With HSE06, we obtain for CsSbO2 in C2/c an atomic volume of 24.8 A^3/atom. With r²SCAN, we obtain for LiIr2Al in Fm-3m a crystallographic density D_x of 13.68 g cm⁻³, an energy of cohesion of 5.44 eV/atom and a density of states at the Fermi level of 0.675 per eV per atom. Calculations on Mg4Cd2In2Te in P-3m1, #164 with r²SCAN yield a total solar absorptance of a smooth, flat surface of 21 %, a quasi-static Q_LSPR (−ε_1/ε_2) at 800 nm of 0.74, a R(800 nm) of 73 % and a light transmittance τ_v of a layer of thickness 10 nm under daylight illumination of 15 %. With r²SCAN, we obtain for K2O2 in Cmce, #64 a CBM effective mass of 1.24 m_0. Calculations on BaTeCl6 in R-3 with r²SCAN+rVV10 yield a crystallographic density D_x of 3.25 g cm⁻³, a ΔE vs. competing phases of 74 meV/atom and an energy of cohesion of 3.14 eV/atom. With r²SCAN, we obtain for ZrSnTe4 in Cmc2_1, #36 an electronic dielectric constant of 12.71. Experiment gives LaFe2P2 (I4/mmm) a band gap of 0 eV (a metal, no gap). With PBE, we obtain for LaFe2P2 in I4/mmm, #139 a calculated E_g of 0.00 eV. With PBE, we obtain for Ca2Pd9B5 in P3m1 a formation energy per atom of -0.36 eV/atom. Experimentally, CdSe (F-43m) has an electron mass of 0.119 m_e (film, doped, 10.5 nm, 4.2 K, cyclotron resonance). With rSCAN, we obtain for zinc-blende CdSe in F-43m, #216 (under biaxial strain of +1.6% in the (111) plane) a CBM effective mass of 0.09 m_0. With r²SCAN, we obtain for LiSc(TeO3)2 in R3, #146 a crystallographic density D_x of 4.22 g cm⁻³, a ΔE vs. competing phases of 93 meV/atom and an energy of cohesion of 4.62 eV/atom. Calculations on rutile IrO2 (under biaxial strain of -2.4% in the (001) plane) with PBE yield an average DOS within approximately ±0.2 eV of the Fermi level of 0.454 states/eV per atom. Calculations on Mn2SbTe in I-42d, #122 with r²SCAN yield a crystallographic density D_x of 4.82 g cm⁻³, an energy of cohesion of 3.02 eV/atom and a density of states at the Fermi level of 0.25 per eV per atom. Calculations on LiScTe2 in R-3m, #166 with r²SCAN+rVV10 yield a total magnetic moment per atom of 0.00 μ_B/atom. With PBE0@PBE, we obtain for the (11-20) surface of Ga3AlAs4 in P3m1 (8.1 Å film) a surface electron affinity χ of 3.30 eV. With r²SCAN+rVV10, from the optical spectrum, we obtain for AgAl4 in P6_3/mmc, #194 (wavelength: 633, thickness: 10) an ω_p,intra of 7.88 eV. With r²SCANh, we obtain for PbCdP2Se6 in P21 a formation energy per atom of -0.39 eV/atom. Calculations on MgAgCd in I4mm, #107 with PBEsol yield a crystallographic density D_x of 7.31 g cm⁻³ and a density of states at the Fermi level of 0.26 per eV per atom. With PBEsol, we obtain for a two-dimensional (2D) nanosheet of ScGe2SbS5 a calculated E_g^dir of 0.827 eV. With r²SCAN+rVV10, we obtain for Li2HfI6 in P-31m, #162 a total magnetic moment per atom of 0.00 μ_B/atom. Calculations on Cs2AuSn2 in C2/c with r²SCAN yield a width of the energy window where the principal components of Re ε differ in sign of 0.00 eV, a C* of 4, a CIELAB lightness of 66, a color coordinate a* of -1, a b* color value (+ yellow, − blue) of -3 and a plasma energy (minimum over polarisation directions) of 1.32 eV. Calculations on KCoO2 in I-42d (double counting: following, kelvin: 600) with PBEsol+DMFT at 600 K yield a DMFT magnetic-ion character of the band-edge states (lesser of the two edge values, 0 if there is no gap or a broad band defines it) of 78 %. With LDA (VWN), we obtain for SnP3 in R-3m, #166 an average DOS within approximately ±0.2 eV of the Fermi level of 0.235 states/eV per atom. Calculations on RbI2Cl in P2_13, #198 with r²SCAN+rVV10 yield a formation energy per atom of -1.10 eV/atom. Calculations on NaAu3 in Fm-3m, #225 with PET-OMat-S (machine-learned potential) (remark: doubtful: the cell and its end members may not have kept one structure) yield a ΔH_mix from the Im-3m end members Au and Na of -153.2 meV/atom. With r²SCAN, we obtain for TaNbC2 in P-6m2, #187 a Debye temperature from elastic wave velocities of 489.1 K. With PBEsol, we obtain for In2O3: In2O3 with 1 N and 2 H added, in charge state −1, structure 642b15 an energy referenced to the starting point of -3.08 eV. With r²SCAN, we obtain for Sc2ZrO5 in P-1 a formation energy per atom of -3.78 eV/atom. Calculations on Cs2Ti6O13 in C2/m, #12 with HSE06 yield a static dielectric constant of 50.2. Experiment gives PbBi2Te4 (R-3m) a density of 7.93 g/cm³ (trigonal, X-ray density). Calculations on rucklidgeite (PbBi2Te4) in R-3m with optB86b-vdW yield a crystallographic density D_x of 7.85 g cm⁻³ and a ΔE vs. competing phases of -9 meV/atom. Calculations on CrF2 in C2/m, #12 with PBE yield a total magnetic moment per atom of 0.00 μ_B/atom. Calculations on Cs2NiFeO4 in I-4, #82 with r²SCAN+U yield a maximum local magnetic moment of 3.61 Bohr magnetons, a magnetisation μ_0M of 0.16 T and an energy by which FM order is favored over the best competing order of -423.3 meV per magnetic atom. With PBE+D3(BJ), we obtain for a two-dimensional (2D) nanosheet of Mg4I5Br3 in Cm, #8 (2L) an energy of cleavage of 0.21 J/m².